GGA-PBEsol gives Sr₄Li₃AgTe₄F₄ in I4̄2m (-3% uniaxial strain along [110]) (remark: doubtful) a hole eff. mass (directional harmonic avg.) of 0.496 mₑ.
r²SCAN+U gives LiAg₃Ni₂O₆ in C2/m (temperature: 300) a phonon thermal conductivity in the c direction at 300 K from the BTE with r2SCAN+U force constants of 32.33 W/m-K.
PET-OMat-S (machine-learned potential) gives CdBeZn₂S₄ in R3m a minimum optical phonon frequency ω_min at the Γ point (imaginary modes negative) of 42.70 cm^-1, a κ_l,avg (300 K) of 5.589 W/m-K, a lattice thermal conductivity κ_⊥ (normal to c) at 300 K of 6.459 W/m-K, a lattice thermal conductivity κ_L along c at 300 K of 3.850 W/m-K and a direction-averaged lattice contribution to the thermal conductivity at 300 K with every element isotopically pure of 5.795 W/m-K.
HSE06 hybrid DFT gives the (100) face of Cd₄Te₃S in Pmn2₁ (top layer Cd, then 2 Te, from the bulk band edges) a CBM depth below vacuum of 4.21 eV.
r²SCAN+rVV10 gives Sc₃AsTe₃ in P2₁/m a first moment of the normalized phonon density of states of 147 cm^-1, a Debye temperature Θ_D based on the mean phonon frequency ⟨ω⟩ of 283 K, a largest frequency gap in the phonon band structure of 0 cm^-1, an energy of zero-point lattice vibrations of 27.4 meV per atom and a c_v at 298 K of 0.281 J/(g K).
In the lab, MnFeB2 (alloy, Pnma) shows a saturation moment per atom of 0.6816 μB (magnetometry). r2SCAN meta-GGA predicts that MnFeB₂ in P2₁/m has a maximum local magnetic moment of 2.17 μB, a magnetisation μ_0M of 1.48 T, a modulus of the electron spin polarization P(E_F) of 17 % and a magnetic energy difference ΔE = E_other − E_FM (lowest-energy other order) of 59 meV per magnetic atom.
r2SCAN meta-GGA gives Y₃O₂(SeO₃)₂Cl in Pnma an Y-projected mean phonon frequency of 185 cm^-1, a Se-projected mean phonon frequency of 261 cm^-1, a Cl-projected mean phonon frequency of 165 cm^-1 and an O-projected mean phonon frequency of 428 cm^-1.
r2SCAN meta-GGA gives RuSn₂ in I4/mcm an abs. cross section per particle volume (small sphere in water, 400–700 nm) of 14 μm²/μm³ and an abs. cross section per particle volume (small sphere in water, 700–1350 nm) of 6.1 μm²/μm³.